Calculated properties

[r2SCAN] AuCd-type MoIr: lowest ω_opt(Γ) (< 0 if imaginary) = 94.56 cm-1
[rVV10] monoclinic PtTeBr₂ in P2₁/m: lowest ω_opt(Γ) (< 0 if imaginary) = 35.02 cm-1
[HSE06] hexagonal ScHf₅ in P6̄2m: lowest ω_opt(Γ) (< 0 if imaginary) = 75.86 cm-1
[PBEsol] orthorhombic Sn₄SSe₂Te in Cmmm: lowest ω_opt(Γ) (< 0 if imaginary) = 28.22 cm-1
[r2SCAN] tetragonal Si₅CGe₄ in I4̄m2, [110]–[001] shear strain: +2.4%: lowest ω_opt(Γ) (< 0 if imaginary) = 84.75 cm-1
[HSE06] orthorhombic Y₂NiZnSi₂ in Pmm2: lowest ω_opt(Γ) (< 0 if imaginary) = 108.2 cm-1
[r2SCAN+D3(BJ)] chalcopyrite CuBSe₂: lowest ω_opt(Γ) (< 0 if imaginary) = 77.83 cm-1, orientationally averaged electronic relative permittivity εr,∞ = 8.828, zero-frequency electronic refractive index (directional average) = 2.971
[PBEsol] monoclinic Pb₂HgSn₃Se₆ in C2/m, -1% uniaxial strain parallel to [010]: lowest ω_opt(Γ) (< 0 if imaginary) = 18.99 cm-1
[r2SCAN] rhombohedral GeSiC₂ in R3m, +1% uniaxial strain parallel to [0001]: lowest ω_opt(Γ) (< 0 if imaginary) = 179.2 cm-1, directionally averaged lattice thermal conductivity κL at 300 K = 189.5 W m⁻¹ K⁻¹, 300 K lattice thermal conductivity (LTC) transverse to the c axis = 217.6 W m⁻¹ K⁻¹, c-axis κ_lat at 300 K = 133.3 W m⁻¹ K⁻¹, lattice thermal conductivity (κxx + κyy + κzz)/3 at 300 K with one isotope per element = 245.1 W m⁻¹ K⁻¹
[PET-OMAD-S (machine-learned potential)] orthorhombic SnPbGe₄ in Imm2: lowest ω_opt(Γ) (< 0 if imaginary) = 32.49 cm-1
[rVV10] triclinic H₂AlI₅ in P1: lowest ω_opt(Γ) (< 0 if imaginary) = 31.20 cm-1
[PBEsol] tetragonal NbVC in I4̄2d: lowest ω_opt(Γ) (< 0 if imaginary) = -61.77 cm-1
[SevenNet-0 (machine-learned potential)] trigonal Zr₃W₂AlC₂ in P3m1: lowest ω_opt(Γ) (< 0 if imaginary) = 41.66 cm-1
[PBEsol] CdMg2O3 in P3m1: lowest ω_opt(Γ) (< 0 if imaginary) = 63.53 cm-1
[HSE12] YRh2B2C in I4/mmm, at 20 GPa: lowest ω_opt(Γ) (< 0 if imaginary) = 127.3 cm-1
[SevenNet-l3i5 (machine-learned potential)] orthorhombic ZnAlAsO in Pca2₁: lowest ω_opt(Γ) (< 0 if imaginary) = 67.67 cm-1
[PBEsol] rhombohedral Cd₂InAl₃O₈ in R3̄m: lowest ω_opt(Γ) (< 0 if imaginary) = 128.1 cm-1, orientationally averaged electronic relative permittivity εr,∞ = 4.163, directionally averaged lattice thermal conductivity κL at 300 K = 12.99 W m⁻¹ K⁻¹, 300 K lattice thermal conductivity (LTC) transverse to the c axis = 11.46 W m⁻¹ K⁻¹, c-axis κ_lat at 300 K = 16.06 W m⁻¹ K⁻¹, lattice thermal conductivity (κxx + κyy + κzz)/3 at 300 K with one isotope per element = 13.20 W m⁻¹ K⁻¹
[PET-OMAD-S (machine-learned potential)] hexagonal Na₃LiGa₄C₄ in P6̄m2: lowest ω_opt(Γ) (< 0 if imaginary) = -92.65 cm-1
[r2SCAN] cubic BaWF₆ in Fm3̄m, +1% uniaxial strain parallel to [001]: lowest ω_opt(Γ) (< 0 if imaginary) = 22.68 cm-1
[MEAM (force field)] hexagonal FeNi₅ in P6̄2m: lowest ω_opt(Γ) (< 0 if imaginary) = 152.6 cm-1
[rVV10] Pd3TeS3Se2 in Cm, on the lattice of Pt3TeS3Se2: lowest ω_opt(Γ) (< 0 if imaginary) = 70.00 cm-1
[r2SCAN] tetragonal MoAs in P4/nmm, cell parameters taken from MoSi: lowest ω_opt(Γ) (< 0 if imaginary) = 167.0 cm-1, ρph(300 K) in the ab plane = 10.09 μΩ-cm, phonon-induced electrical resistivity in the c direction at 300 K = 14.68 μΩ-cm, EPC constant λ = 0.399, electronic MFP λe (T = 300 K) = 8.383 nm
[PBEsol] baddeleyite-type TiO₂, [100]–[010] shear strain: +3%: lowest ω_opt(Γ) (< 0 if imaginary) = 134.1 cm-1, orientationally averaged electronic relative permittivity εr,∞ = 7.633, zero-frequency electronic refractive index (directional average) = 2.763; vs lab value: unstrained TiO2 (P42/mnm): electronic permittivity 6.34 (average over crystal directions); unstrained TiO2 (anatase, I41/amd): refractive index 2.55 (visible)
[PET-OMAD-S (machine-learned potential)] trigonal MgHg₂ZnS₄ in P3m1: lowest ω_opt(Γ) (< 0 if imaginary) = 20.43 cm-1, directionally averaged lattice thermal conductivity κL at 300 K = 1.567 W m⁻¹ K⁻¹, 300 K lattice thermal conductivity (LTC) transverse to the c axis = 1.987 W m⁻¹ K⁻¹, c-axis κ_lat at 300 K = 0.726 W m⁻¹ K⁻¹, lattice thermal conductivity (κxx + κyy + κzz)/3 at 300 K with one isotope per element = 1.596 W m⁻¹ K⁻¹
[MACE-MPA-0+D3(BJ) (machine-learned potential)] kesterite Cu2ZnGeS4 in I-4, -3% biaxial strain in the (110) plane: lowest ω_opt(Γ) (< 0 if imaginary) = 65.81 cm-1
[PBEsol] Rb2NbSeCl5 in I4mm, at 4 GPa: lowest ω_opt(Γ) (< 0 if imaginary) = 44.22 cm-1
[PBEsol] tetragonal Y₂ZnSb₄ in P4̄m2: lowest ω_opt(Γ) (< 0 if imaginary) = 60.14 cm-1, ρph(300 K) in the ab plane = 14.60 μΩ-cm, phonon-induced electrical resistivity in the c direction at 300 K = 65.02 μΩ-cm, EPC constant λ = 0.355, electronic MFP λe (T = 300 K) = 10.79 nm
[r2SCAN] tetragonal CuAuZnSnSe₄ in I4̄: lowest ω_opt(Γ) (< 0 if imaginary) = 14.69 cm-1
[PET-OMat-S (machine-learned potential)] orthorhombic Ca₂AlSi₃ in Imm2: lowest ω_opt(Γ) (< 0 if imaginary) = 79.01 cm-1
[PBEsol] hexagonal ScSeH in P6̄m2: lowest ω_opt(Γ) (< 0 if imaginary) = 245.2 cm-1
[HSE06] ZnIn2SiN4 in I-42m, on the lattice of ZnIn2GeN4: lowest ω_opt(Γ) (< 0 if imaginary) = 143.0 cm-1
[HSE12s] rhombohedral BaSrF₂ in R3̄m, +3% equibiaxial strain in (0001): lowest ω_opt(Γ) (< 0 if imaginary) = 72.07 cm-1